Sb1 Sc1 Te3 [R3m] | HSE06+D3 | ΔHf: -0.8 eV per atom
cyclotriborazane (B3N3H12) | r2SCAN+rVV10 | nitrogen 2p occupation number per atom: 4.1 | centre of gravity of the occupied N 2p states with respect to the top of the valence band: -5.18 eV | hydrogen 1s occupation number per atom: 0.7 | centre of gravity of the occupied H 1s states with respect to the top of the valence band: -3.22 eV | boron 2p occupation number per atom: 2.1 | centre of gravity of the occupied B 2p states with respect to the top of the valence band: -2.11 eV
beta-CuI [P-3m1], 2D form, 3 ML | rVV10 | energy of cleavage: 0.3 J/m2
Ag3 Ge1 Te4(103) slab [I-42m] | r2SCAN+rVV10 | specific surface energy: 0.5 J/m2
Sr2Ca2Au3 [R-3m] | r²SCAN | volume per atom: 29 Å³ per atom
Au1 Be12 [I4/mmm] | r²SCAN | volume per atom: 9 Å³ per atom
P1 Pb1 Rb1 S4 [Pnma] | r2SCAN+rVV10 | ΔHf: -0.8 eV per atom
Cu2 Ge1 O3 [Cc] | MACE-MPA-0+D3(BJ) (machine-learned potential) (remark: without LO-TO splitting) | highest optical phonon frequency at Γ: 703 1/cm
B2 Co1 Sc1 [Amm2] | HSE (remark: doubtful: it relaxed to a cell whose proportions differ from the given one's by over 8%) | computed E_gap: 0.0 eV
YHf2Al4 [I4/mmm], +1.6% biaxial strain in the (001) plane, other dimensions held | DFT-LDA | density of states within about 0.2 eV of the Fermi energy: 0.847 states/eV per atom
F1 Se1 Y1 [P6_3mc] | SevenNet-0 (machine-learned potential) | volume per atom: 22 Å³ per atom [measured: F1 Se1 Y1 (Pnma): volume = 21.28 Å³/atom (diffraction)]
wurtz-stannite Cu2CdSiS4(010) slab | r2SCAN+rVV10 | surface EA (semi-local DFT): 3.68 eV | surface ionisation energy I at the semilocal level: 5.24 eV
B1 Be4 [P4/nmm] | r²SCAN | average net Bader charge per Be atom: 1.23 e | average net Bader charge per B atom: -4.92 e
VRuGe [P-6m2] | PET-MAD-S 1.6 (machine-learned potential) | bulk modulus: 196 GPa
Cs2SnIBr3 [I4mm] | r2SCAN+rVV10 | ΔHf: -1.5 eV per atom
MgAl6O10 [Cm] | r²SCAN | electron effective mass along a: 0.41 mₑ | electron effective mass along b: 0.42 mₑ | me* (⊥ ab): 17 mₑ
Cu2 In2 S3 Se1 [C2] | r2SCAN shifted to the HSE06 gap | computed blueshift of the absorption onset from the bandgap: 0.04 eV | direct absorption onset at α = 10 μm⁻¹: 2.30 eV | 589 nm absorption coefficient due to k-conserving transitions: 8.6 per μm | ideal solar cell efficiency for a 0.5 μm thick absorber with direct absorption only: 31.7 %
Ag6 Al1 Zn1 [P-6m2], at the lattice parameters of MgAg6Al | GGA-PBEsol | 300 K lattice-scattering resistivity in the basal plane: 7.987 uOhm cm | phonon resistivity ρph parallel to c at T = 300 K: 5.523 uOhm cm | electron-phonon coupling constant λ: 0.324 | average distance an electron travels between collisions at 300 K: 16.27 nm
Ba1 Fe2 Se3 [Pm], at a temperature of 300 K | r2SCAN+rVV10 | a-axis lattice thermal conductivity: 0.30 W/m-K | LTC along the b-axis: 0.81 W/m-K | κL along c: 0.34 W/m-K
In3 Ru1 [P4_2/mnm] | r²SCAN | volume per atom: 22 Å³ per atom
P2 Sb1 Te3 Y6 [C2/m] | r2SCAN+rVV10 | average net Bader charge per Y atom: 1.73 e | average net Bader charge per Sb atom: -1.81 e | average net Bader charge per P atom: -2.13 e | average net Bader charge per Te atom: -1.43 e
Bi3 Rb3 Te8 U1 [R-3m] | r2SCAN+rVV10 shifted to the HSE06 gap | refractive index extrapolated to infinite wavelength: 2.80 | high-frequency dielectric constant ε∞: 7.82 | index of refraction at 589 nm: 3.14 | optical birefringence (λ → ∞): 0.333 | birefringence at a wavelength of 589 nm: 0.522 | direct absorption onset at α = 1 μm⁻¹: 2.59 eV
Ca1 N2 Zr1 [R-3m] | Boltzmann equation in the hybrid HSE06 | coherence fraction κC/κL at 300 K (HSE06, BTE): 1.95 % | lattice thermal conductivity anisotropy ratio κ_max/κ_min at 300 K (BTE, HSE06): 1.71 | smallest eigenvalue of κ_lat (HSE06, phonon BTE, T = 300 K): 8.91 W/m-K | mean relative phonon linewidth at 300 K (BTE, HSE06): 2.19 % | average lattice thermal conductivity at 300 K (HSE06): 13.2 W/m-K
CaCu2Al9 [I41/amd] | r²SCAN | resistivity–mean free path product along the worst axis: 20.0 ×10⁻¹⁶ Ω m²